{"compound": "Cu₅PdSe₄ (copper palladium selenide)", "space_group": "No. 81", "system": "(100) surface", "method": "r2SCAN", "vacuum work function [eV]": 5.4}
{"compound": "Tm₆CoBi₂ intermetallic", "space_group": "No. 189", "method": "r²SCAN+rVV10", "principal component of the electric field gradient at the cobalt site [×10²¹ V/m²]": 3.23, "EFG asymmetry (Co)": 0.00, "Co NQCC (absolute value) [MHz]": 32.8, "highest Co NQR frequency [MHz]": 7.03, "principal component of the electric field gradient at the bismuth site [×10²¹ V/m²]": -6.31, "EFG asymmetry (Bi)": 0.00}
{"compound": "Cs₂CeNdS₄ (cesium cerium neodymium sulfide)", "space_group": "No. 164", "method": "r²SCAN+rVV10", "remark": "4f levels left out", "computed band-gap energy [eV]": 0.6}
{"compound": "Rb₃La₃PuS₈ (rubidium lanthanum plutonium sulfide)", "space_group": "No. 166", "method": "HSE06", "computed direct gap Eg^dir [eV]": 2.14}
{"compound": "CaAg₄Al₂ intermetallic", "space_group": "No. 139", "method": "r2SCAN", "C11 [GPa]": 127, "C12 [GPa]": 84.0, "C13 [GPa]": 46.4, "C33 [GPa]": 174, "C44 [GPa]": 25.3, "C66 [GPa]": 27.2}
{"compound": "LaRhAl₄Si₂ (lanthanum rhodium aluminum silicide)", "space_group": "No. 123", "method": "PET-OMAD-S (machine-learned potential)", "B0 [GPa]": 96}
{"compound": "amorphous Si₂₂.₆Ca₇.₄La₇O₆₃", "method": "r²SCAN+rVV10", "remark": "a learned potential made the glass; this method failed its lab check; its conductivities tend to be low", "kAF (T = 300 K) [W m⁻¹ K⁻¹]": 0.702, "thermal diffusivity at 300 K [mm²/s]": 0.356}
{"compound": "Ni3Ti-type TiPd₃", "method": "revTPSS", "ΔEf [eV/atom]": -0.7, "experimental value": "formation enthalpy = -260 kJ/mol"}
{"compound": "CoTeSe₂", "space_group": "No. 11", "method": "r²SCAN+rVV10", "real relative permittivity (n² − k²) at 633 nm": 7.6, "ε2 at 633 nm": 19}
{"compound": "C11H11NO5Zn", "space_group": "P21", "method": "r²SCAN+rVV10", "in-plane effective electron mass m*e,∥ [m_0]": 14, "electron density-of-states effective mass [m_0]": 16, "effective DOS Nc (T = 300 K) [per cm³]": 1.5e+21, "energy offset of the second conduction band from the first [eV]": 0.00, "hole effective mass [m_0]": 10, "hole effective mass parallel to the layers [m_0]": 7.8}
{"compound": "CdS₀.₅Se₀.₅", "space_group": "No. 186", "system": "randomly substituted solid solution", "method": "r²SCAN+rVV10", "volume [Å^3/atom]": 27}
{"compound": "Na₃MoCl₆ (sodium molybdenum chloride)", "space_group": "No. 163", "method": "r²SCAN + SOC", "magnetocrystalline anisotropy energy per unit volume [MJ/m³]": -0.077, "E_MCA [meV per magnetic atom]": -0.12, "magnetic polarization J (spin only) [T]": 0.14}
{"compound": "Sr₃Ag₇Zn₂ intermetallic", "space_group": "No. 166", "method": "r2SCAN", "real relative permittivity (n² − k²) at 633 nm": -14, "ε2 at 633 nm": 8.9}
{"compound": "CoNi₆Zn₃ intermetallic", "space_group": "No. 11", "method": "r2SCAN", "DOS(EF) [per eV per atom]": 0.69}
{"compound": "ordered AuSe₀.₅S₀.₅", "space_group": "No. 8", "system": "300 K", "method": "r²SCAN+rVV10", "median vg (heat carriers, lowest-κ direction) [km/s]": 0.68, "median τph (heat carriers, lowest-κ direction) [ps]": 36}
{"compound": "iridarsenite (IrAs₂)", "space_group": "No. 14", "method": "PBE0", "computed band-gap energy [eV]": 2.1, "experimental value": "optical gap = 1.0 eV (298 K, approximate)"}
{"compound": "PbBi2Te4 on In2Se3-oct", "method": "r²SCAN+rVV10", "E_bind [meV Å⁻²]": 13.48, "van der Waals gap [angstrom]": 3.534, "interfacial dipole step ΔV [eV]": -0.164}
{"compound": "Mg₁₄ZrBi intermetallic", "space_group": "No. 187", "method": "r2SCAN", "hyperbolic bandwidth [eV]": 0.00, "average imaginary part of the interband relative permittivity (800–2500 nm)": 67}
{"compound": "Pb₂MgSnSe₄ (lead magnesium tin selenide)", "space_group": "No. 10", "method": "PBEsol", "volume [Å^3/atom]": 26}
{"compound": "LiAgFeBr₅ (lithium silver iron bromide)", "space_group": "No. 15", "method": "r²SCAN+U+rVV10", "formation energy relative to the convex hull [meV/atom]": 76, "ρ_calc [g cm⁻³]": 4.23}
{"compound": "Ti₆Al₂N (titanium aluminum nitride)", "space_group": "No. 164", "method": "r2SCAN", "Al NQCC (absolute value) [MHz]": 0.913, "highest Al NQR frequency [MHz]": 0.274, "principal component of the electric field gradient at the nitrogen site [×10²¹ V/m²]": -0.53, "EFG asymmetry (N)": 0.00, "N NQCC (absolute value) [MHz]": 0.263, "highest N NQR frequency [MHz]": 0.197}
{"compound": "Cd₂PaPuO₈ (cadmium protactinium plutonium oxide)", "space_group": "No. 65", "method": "r2SCAN", "energy separation to the next valence band of the same spin [eV]": 0.10}
{"compound": "Hf₃Ru₂Au intermetallic", "space_group": "No. 123", "method": "PBEsol", "minimum optical phonon frequency ω_min at the Γ point (imaginary modes negative) [1/cm]": 54.35}
{"compound": "Ca₂Rh₄Sb₃As", "space_group": "No. 115", "method": "r2SCAN", "avg. Bader charge (Ca) [e]": 1.44, "avg. Bader charge (Rh) [e]": -0.72, "avg. Bader charge (Sb) [e]": 0.10, "avg. Bader charge (As) [e]": -0.28}